First-principles data

formula & symmetry & system & theory & remark & result & lab value \\
\hline
MoSnRbF6 & No. 74 & - & r2SCAN+U & - & mean combined spin moment of each Mo atom and the polarization it induces 3 μB & - \\
K2Fr2BrCl3 & No. 6 & - & HSE06 & - & volume 40.0 Å³ per atom & - \\
BaCaZnTe3 & Cmcm & - & vdW-DF-cx & - & average electron effective mass 0.36 m₀ & - \\
zinc tantalate & No. 60 & Ta interstitial, growth conditions giving the lowest defect formation energy & r2SCAN with HSE06 band edges & further charges may be stable & defect formation energy at the valence band maximum (q = -1) 9.34 eV & - \\
Ba3Zn2B3O9F & No. 62 & - & r2SCAN & - & volume 14.0 Å³ per atom & - \\
BaSr2AlO & P4/mmm & - & PBEsol & - & bulk modulus B0 40 GPa & - \\
Ir2RhZr4 & No. 166 & - & r2SCAN & - & mean Bader basin volume V_Bader of Zr 14.5 Å3; mean Bader basin volume V_Bader of Rh 20.1 Å3; mean Bader basin volume V_Bader of Ir 29.3 Å3 & - \\
rutile tin dioxide & - & Ti interstitial & HSE06 & - & (4+/3+) transition level above the valence band 1.82 eV; (4+/3+) transition level below the conduction band 1.02 eV & - \\
molybdenum dinitride & No. 187 & -3% (0001) biaxial strain & r2SCAN & - & ε⊥ (normal to the (0001) plane) 1.206 % & - \\
CsNaCeO3 & P21/m & - & r2SCAN & - & hull distance 60 meV atom⁻¹; energy of cohesion 4.91 eV per atom; mass per unit volume 4.68 g cm⁻³ & - \\
cubic CaF2 (111)/monoclinic BiVO4 (110) & - & - & r2SCAN+rVV10 & - & work of separation 0.41 J/m²; smallest cross-interface atomic separation 2.40 Å; dipole potential step across the interface 0.22 eV & - \\
CuCr2N & No. 59 & - & PBEsol & without LO-TO splitting & ω_max(Γ) 685 1/cm & - \\
Zr2O3 & P42/nmc & (102) surface & r2SCAN & - & work function φ 3.61 eV & - \\
Cu3Fe2(SeO3)6 & P21/c & - & r2SCAN+U & - & magnetic moment 0.00 μB per atom & - \\
BaGeB2S6 & P1 & - & r2SCAN & - & C24 6.4 GPa; C25 1.6 GPa; C26 3.7 GPa; C34 5.9 GPa; C35 -4.8 GPa; C36 1.6 GPa & - \\
Zn17Ce2 & No. 166 & - & PBEsol & - & magnetic moment 0.07 μB per atom & - \\
glassy Sb13Te49S38 (at.%) & - & - & r2SCAN+rVV10 & a learned potential made the glass; this method failed its lab check; its conductivities tend to be low & Allen-Feldman thermal conductivity at 600 K 0.149 W/(m K) & - \\
Zr8C5N3 & R-3m & - & r2SCAN & - & average QTAIM charge of Zr 2.03 e; average QTAIM charge of C -2.11 e; average QTAIM charge of N -1.89 e & - \\
Fe4WHf & No. 216 & - & r2SCAN & - & Fe–Fe nearest-neighbor distance 2.42 Å; dNN(Hf–Fe) 2.86 Å; dNN(W–Fe) 2.86 Å & - \\
SnSc4GeC2 & No. 187 & - & r2SCAN & - & average QTAIM charge of Sc 1.66 e; average QTAIM charge of Sn -1.02 e; average QTAIM charge of Ge -1.20 e; average QTAIM charge of C -2.21 e & - \\
Ag2CuSc & No. 119 & - & r2SCAN & - & ratio of absorption cross-section to particle volume for a small sphere suspended in water at wavelengths of 400 to 700 nm 20 μm²/μm³; ratio of absorption cross-section to particle volume for a small sphere suspended in water at wavelengths of 700 to 1350 nm 6.1 μm²/μm³ & - \\
cobalt tantalate & No. 136 & - & GW (G0W0 from r2SCAN) & - & theoretical band gap 3.09 eV & optical gap = 3.22 eV (taking the gap as direct, at an unstated temperature, by diffuse reflectance, on a powder) \\
ZnIrLaCa & No. 38 & - & r2SCAN & - & bulk modulus B0 60 GPa & - \\
SnZnPSb(010) surface & No. 9 & 8.4 Å thick layer & PBEsol & - & surface electron affinity χ 4.44 eV & - \\
Pt4PdCo4 & No. 139 & - & r2SCAN & - & reflectance (λ = 450 nm) 67 %; reflectance (λ = 550 nm) 71 %; reflectance (λ = 633 nm) 73 %; reflectance (λ = 650 nm) 73 % & - \\
Sr5Cd4In & P4/mmm & - & r2SCAN & - & g(EF) 0.67 per eV per atom & - \\
NbGe & Immm & -1.5% uniaxial strain along [100] & PBEsol & - & volume 17.1 Å³ per atom & - \\
WCr3Sb8 & No. 89 & ε_biax = -3.6% in the (110) plane, all other strains zero & r2SCAN & - & lowest q = 0 optical phonon frequency ν_opt (minus sign if imaginary) 50.84 1/cm & - \\
Zr6Si2O15(101) surface & No. 8 & - & r2SCAN & may be polar & surface energy γ 1.37 J/m² & - \\
Ga2TeSeS & No. 9 & - & r2SCAN + spin-orbit coupling & - & VB spin splitting 57 meV; k-linear spin-splitting coefficient of the valence band 0.67 eV Å; conduction-band spin splitting 15 meV; CB spin-splitting coefficient α 0.39 eV Å & - \\
zinc telluride & No. 181 & - & r2SCAN & - & lowest q = 0 optical phonon frequency ν_opt (minus sign if imaginary) 52.08 1/cm & - \\
Sn2Co3Ge2 & No. 71 & - & PBEsol & - & lowest q = 0 optical phonon frequency ν_opt (minus sign if imaginary) -76.49 1/cm & - \\